DFT results

beta-TaON was studied in PBEsol, fully quasi-harmonic, where its mean linear thermal expansion at 300 K in the full quasi-harmonic approximation by PBEsol equals 4.4 10⁻⁶/K. Zn₂Au₃K (P6/mmm) was studied in r²SCAN, where its net moment equals 0.00 μB per atom. CrMo (Pm3̄m) was studied in PBE, where its volume equals 13.7 Å³ per atom. Within PET-OMAD-S (machine-learned potential), Al₂PtLi (Fm3̄m) is found to have a bulk modulus of 121 GPa. Within r2SCAN+rVV10, Cs2Bi4S7 (C2/m) is found to have a density of 5.69 g/cm³, an energy above competing phases of -1 meV/atom and a cohesive energy of 3.33 eV/atom. Within HSE06, NaAsS₂ (P2₁/c) is found to have a theoretical least direct gap of 2.13 eV. Experimentally, it has a band gap of 2.23 eV. ordered ZnSe₀.₁₂₅S₀.₃₇₅Te₀.₅ (I4̄m2) was studied in PET-OMAD-S (machine-learned potential), where its bulk modulus equals 58 GPa. AuAgRb₂I₆ (P2₁/c) was studied in r2SCAN+rVV10, where its density equals 5.24 g/cm³, its energy above competing phases equals 0 meV/atom and its cohesive energy equals 2.52 eV/atom. TiSiCN (P4/mmm) was studied in LDA, where its lowest optical phonon at the zone centre (negative if imaginary) equals -250.4 cm⁻¹. Be₂Pd (P6₃/mmc) was studied in r²SCAN, where its theoretical band gap equals 0.00 eV. Te-site Sb (SbTe) (site 1 of 2) in ordered WS₀.₇₅Se₀.₇₅Te₀.₅ (P3m1) (1 out of 6) was studied in rev-vdW-DF2 (remark: doubtful), where its net spin moment of the cell equals 0.497 μB and its largest spin moment on one atom equals 0.062 μB. Within r2SCAN+rVV10, AgCsH₂ (P4/mmm) is found to have a density of 4.39 g/cm³, an energy above competing phases of 55 meV/atom and a cohesive energy of 2.25 eV/atom. Within r²SCAN, B₃As₂PO₁₂ (C2) (remark: without LO-TO splitting) is found to have a top optical phonon of 1234 cm⁻¹. Within r²SCAN, the AgBa(210) surface (Pnma) is found to have a surface energy of 0.44 J/m². ReCoSr₂O₆ (P2₁/c) was studied in r²SCAN, where its density equals 7.05 g/cm³, its energy above competing phases equals -17 meV/atom and its cohesive energy equals 5.63 eV/atom. rock salt TaC (at a pressure of 8 GPa) was studied in LDA, where its volume equals 10.5 Å³ per atom. Experimentally, TaC (Fm-3m) at ambient pressure has a volume of 11.04 Å³/atom (diffraction). Within PBE, LuVO3 (Pnma) is found to have a net moment of 0.40 μB per atom. Within PBEsol, HgF₂ (P4₂/mnm) (remark: doubtful) is found to have a mean electronic relative permittivity of 3.318 and a long-wavelength refractive index (mean over directions) of 1.821. Within PET-OMat-S (machine-learned potential), Ni2AgIn (Fm-3m) is found to have a lowest optical phonon at the zone centre (negative if imaginary) of 137.8 cm⁻¹. Within HSE06+D3, Ga₁₃Cu₉S₂₄ (P4̄) is found to have a volume of 18.9 Å³ per atom. Pt₉B (R3m) was studied in r²SCAN, where its density equals 20.21 g/cm³, its cohesive energy equals 5.78 eV/atom and its states at Fermi level equals 1.32 per eV per atom. B2 MnV was studied in MACE-MPA-0 (machine-learned potential) (remark: without LO-TO splitting), where its top optical phonon equals 233 cm⁻¹. Within r2SCAN, of the electrons alone, at long wavelengths, TaTlBr₅Cl₃ (P1) is found to have a birefringence of 0.474 and a refractive index of 2.167. HgBa₂TeO₆ (I4/m) was studied in DD-r2SCANH with spin-orbit coupling, where its theoretical band gap equals 2.36 eV. Within r2SCAN+U, Ni2MoO5 (I41/amd) is found to have a density of 4.78 g/cm³ and an energy above competing phases of 136 meV/atom. Within RPBE, delta′-NbN (P63/mmc) (at 4 GPa) is found to have a volume of 10.9 Å³ per atom. In experiments on NbN (P63/mmc) at ambient pressure, the volume is 10.55 Å³/atom (diffraction). ReRbO₄ (I4₁/amd) was studied in r²SCAN, where its density equals 4.73 g/cm³, its energy above competing phases equals 29 meV/atom and its cohesive energy equals 5.30 eV/atom. Experimentally, ReRbO4 (H0_4, I41/a) has a density of 4.99 g/cm³. InBi₂O₆ (P4₂/mnm) was studied in r²SCAN, where its density equals 8.28 g/cm³, its energy above competing phases equals 37 meV/atom, its cohesive energy equals 3.88 eV/atom and its states at Fermi level equals 0.18 per eV per atom. Within r2SCAN+rVV10, CuF₂ (Pmmn) (remark: the magnetic order is undecided) is found to have a largest atomic moment of 0.77 μB, a magnetisation of 0.34 T and a lead of parallel spins over the best other order of 0.0 meV per magnetic atom. As measured, CuF2 (monoclinic distorted rutile, P21/c) has an ordered moment of 0.75 μB (for Cu, neutron powder diffraction). NaMnF5 (C2/c) was studied in r2SCAN+U, where its energy of formation equals -2.70 eV per atom. CoNa₂Te₂ (Ibam) was studied in r2SCAN+rVV10, where its theoretical least direct gap equals 1.17 eV. Within r²SCAN, the (001) surface of HfGeO4 (I41/a) (10.6 Å film) is found to have a surface ionization energy of 7.93 eV.